Calculated properties

Q: What does r²SCAN give for Li<sub>2</sub>ZrF<sub>6</sub> (lithium hexafluorozirconate) [C2/c, No. 15]?
A: The high-frequency dielectric constant ε<sub>∞</sub> is 2.31, the wavenumber of the softest optical phonon is 92 cm^-1, the highest optical phonon frequency for q → 0 including the nonanalytic term is 639 cm^-1 and the dielectric factor 1/ε∞ − 1/ε0 in the Fröhlich coupling is 0.319.

Q: What does r²SCAN give for KNaTiO<sub>3</sub> [C2/c, No. 15]?
A: The high-frequency dielectric constant ε<sub>∞</sub> is 3.14.

Q: What does r²SCAN give for BiAsSe<sub>3</sub> [R3m, No. 160]?
A: The high-frequency dielectric constant ε<sub>∞</sub> is 21.13.

Q: What does r²SCAN give for NbC<sub>2</sub>O<sub>4</sub> [Cm, No. 8]?
A: The high-frequency dielectric constant ε<sub>∞</sub> is 4.21.

Task: estimate the r²SCAN result for K₂PdI₄ [P4/mmm].
Answer: high-frequency dielectric constant ε<sub>∞</sub> 3.58

Task: estimate the r²SCAN result for La<sub>2</sub>MgO<sub>4</sub> [P4<sub>2</sub>/ncm, No. 138].
Answer: high-frequency dielectric constant ε<sub>∞</sub> 4.44, lowest optical phonon frequency at Γ 76 cm^-1, highest optical phonon frequency for q → 0 including the nonanalytic term 697 cm^-1 and average frequency of the IR-active modes 190 cm^-1

Task: estimate the r²SCAN result for Na2TiGeO5 [P4/nmm].
Answer: high-frequency dielectric constant ε<sub>∞</sub> 3.16, wavenumber of the softest optical phonon 47 cm^-1, highest optical phonon frequency for q → 0 including the nonanalytic term 927 cm^-1 and dielectric factor 1/ε∞ − 1/ε0 in the Fröhlich coupling 0.223

Q: What does r²SCAN give for KBiS2 [R-3m]?
A: The high-frequency dielectric constant ε<sub>∞</sub> is 6.91, the lowest optical phonon frequency at Γ is 61 cm^-1, the highest optical phonon frequency for q → 0 including the nonanalytic term is 271 cm^-1, the lowest polar phonon frequency is 61 cm^-1 and the Δn(0) is 5.34.

Task: estimate the HSE06 result for LiSrP [P-6m2, No. 187].
Answer: high-frequency dielectric constant ε<sub>∞</sub> 6.89, lowest optical phonon frequency at Γ 132 cm^-1 and highest optical phonon frequency for q → 0 including the nonanalytic term 466 cm^-1

Task: estimate the r²SCAN result for Cs<sub>2</sub>Sr<sub>2</sub>W<sub>3</sub>O<sub>12</sub> [C2, No. 5].
Answer: high-frequency dielectric constant ε<sub>∞</sub> 2.74, lowest optical phonon frequency at Γ 38 cm^-1 and highest optical phonon frequency for q → 0 including the nonanalytic term 949 cm^-1

Task: estimate the HSE06 result for calcite LuBO3 [R-3c].
Answer: high-frequency dielectric constant ε<sub>∞</sub> 3.10, lowest optical phonon frequency at Γ 109 cm^-1 and highest optical phonon frequency for q → 0 including the nonanalytic term 1399 cm^-1

Q: What does r²SCAN give for Cs<sub>4</sub>CaF<sub>6</sub> [R-3c, No. 167]?
A: The high-frequency dielectric constant ε<sub>∞</sub> is 2.24, the wavenumber of the softest optical phonon is 31 cm^-1 and the highest phonon frequency is 374 cm^-1.

Q: What does r²SCAN give for CsBi<sub>3</sub>S<sub>5</sub> [Pnma, No. 62]?
A: The high-frequency dielectric constant ε<sub>∞</sub> is 8.65.

Task: estimate the r²SCAN result for Rb2Te5 [C2/m].
Answer: high-frequency dielectric constant ε<sub>∞</sub> 11.83

Task: estimate the r²SCAN result for AgBr (silver bromide) [Cmcm, No. 63].
Answer: high-frequency dielectric constant ε<sub>∞</sub> 5.66, wavenumber of the softest optical phonon 9 cm^-1, highest optical phonon frequency for q → 0 including the nonanalytic term 140 cm^-1 and frequency of Ag vibrating in phase with its periodic images 62 cm^-1
Experiment gives AgBr (Fm-3m) an electronic permittivity of 4.62 (298 K).

Task: estimate the r²SCAN result for IrBr<sub>3</sub> (iridium(III) bromide) [C2/m, No. 12].
Answer: high-frequency dielectric constant ε<sub>∞</sub> 5.47

Task: estimate the HSE06 result for ZnCN<sub>2</sub> (zinc cyanamide) [I-4m2, No. 119].
Answer: high-frequency dielectric constant ε<sub>∞</sub> 3.29, lowest optical phonon frequency at Γ 188 cm^-1 and highest optical phonon frequency for q → 0 including the nonanalytic term 2301 cm^-1

Task: estimate the HSE06 result for SrHgO<sub>2</sub> [P6<sub>3</sub>/mmc, No. 194].
Answer: high-frequency dielectric constant ε<sub>∞</sub> 3.30, lowest optical phonon frequency at Γ 26 cm^-1 and highest optical phonon frequency for q → 0 including the nonanalytic term 732 cm^-1

Task: estimate the r²SCAN result for ZrSn<sub>2</sub>S<sub>6</sub> [C2/m, No. 12].
Answer: high-frequency dielectric constant ε<sub>∞</sub> 6.79, wavenumber of the softest optical phonon 35 cm^-1, highest optical phonon frequency for q → 0 including the nonanalytic term 353 cm^-1, largest principal refractive index 2.86 and maximum principal value of the zirconium Born effective charge tensor 7.43 e

Q: What does r²SCAN give for KNa(IO<sub>3</sub>)<sub>2</sub> [P2<sub>1</sub>, No. 4]?
A: The high-frequency dielectric constant ε<sub>∞</sub> is 3.09, the lowest optical phonon frequency at Γ is 50 cm^-1, the highest optical phonon frequency for q → 0 including the nonanalytic term is 826 cm^-1 and the average frequency of the IR-active modes is 82 cm^-1.

Q: What does r²SCAN give for MgP<sub>2</sub>O<sub>6</sub> (magnesium metaphosphate) [C2, No. 5]?
A: The high-frequency dielectric constant ε<sub>∞</sub> is 2.29, the lowest optical phonon frequency at Γ is 86 cm^-1 and the highest optical phonon frequency for q → 0 including the nonanalytic term is 1371 cm^-1.

Task: estimate the r²SCAN result for Li<sub>2</sub>YReO<sub>6</sub> [R3, No. 146].
Answer: high-frequency dielectric constant ε<sub>∞</sub> 4.80, lowest optical phonon frequency at Γ 145 cm^-1, highest optical phonon frequency for q → 0 including the nonanalytic term 869 cm^-1 and average frequency of the IR-active modes 188 cm^-1

Task: estimate the r²SCAN result for BiTeO<sub>3</sub>F [P2<sub>1</sub>, No. 4].
Answer: high-frequency dielectric constant ε<sub>∞</sub> 4.45

Task: estimate the r²SCAN result for Ac<sub>2</sub>MgO<sub>4</sub> [I4/mmm, No. 139].
Answer: high-frequency dielectric constant ε<sub>∞</sub> 4.26, lowest optical phonon frequency at Γ 19 cm^-1, highest optical phonon frequency for q → 0 including the nonanalytic term 684 cm^-1 and average frequency of the IR-active modes 136 cm^-1

Task: estimate the HSE06 result for LiLuO<sub>2</sub> [I4<sub>1</sub>/amd, No. 141].
Answer: high-frequency dielectric constant ε<sub>∞</sub> 3.44, lowest optical phonon frequency at Γ 104 cm^-1 and highest optical phonon frequency for q → 0 including the nonanalytic term 696 cm^-1

Q: What does r²SCAN give for Th2(CN2)N2 [P63/mmc]?
A: The high-frequency dielectric constant ε<sub>∞</sub> is 5.57, the lowest optical phonon frequency at Γ is 11 cm^-1, the highest optical phonon frequency for q → 0 including the nonanalytic term is 2188 cm^-1 and the average frequency of the IR-active modes is 234 cm^-1.

Task: estimate the r²SCAN result for Ra<sub>2</sub>IBrF<sub>2</sub> [P4mm, No. 99].
Answer: high-frequency dielectric constant ε<sub>∞</sub> 3.19, lowest optical phonon frequency at Γ 56 cm^-1 and highest optical phonon frequency for q → 0 including the nonanalytic term 293 cm^-1

Q: What does r²SCAN give for CdZn(SeCN)<sub>4</sub> (zinc cadmium selenocyanate) [I-4, No. 82]?
A: The high-frequency dielectric constant ε<sub>∞</sub> is 3.41, the lowest optical phonon frequency at Γ is 42 cm^-1 and the highest optical phonon frequency for q → 0 including the nonanalytic term is 2212 cm^-1.

Q: What does r²SCAN give for zinc-blende CdSe [F-43m]?
A: The high-frequency dielectric constant ε<sub>∞</sub> is 6.56, the lowest optical phonon frequency at Γ is 163 cm^-1 and the highest phonon frequency is 202 cm^-1.
Experiment gives CdSe (P63mc) an electronic permittivity of 5.8 (optical dielectric constant).

Q: What does r²SCAN give for rhombohedral arsenic triiodide [R-3, No. 148]?
A: The high-frequency dielectric constant ε<sub>∞</sub> is 6.08.
Measurements on it find an electronic permittivity of 4.8 (in the basal plane).

Q: What does r²SCAN give for Cd₂AlCl₅ [I222, orthorhombic]?
A: The high-frequency dielectric constant ε<sub>∞</sub> is 3.17.

Task: estimate the PBE result for SnB<sub>2</sub>O<sub>3</sub>F<sub>2</sub> [P31m, No. 157].
Answer: high-frequency dielectric constant ε<sub>∞</sub> 3.30, lowest optical phonon frequency at Γ 113 cm^-1, highest optical phonon frequency for q → 0 including the nonanalytic term 1172 cm^-1 and total bandwidth of hyperbolic dispersion 403 cm^-1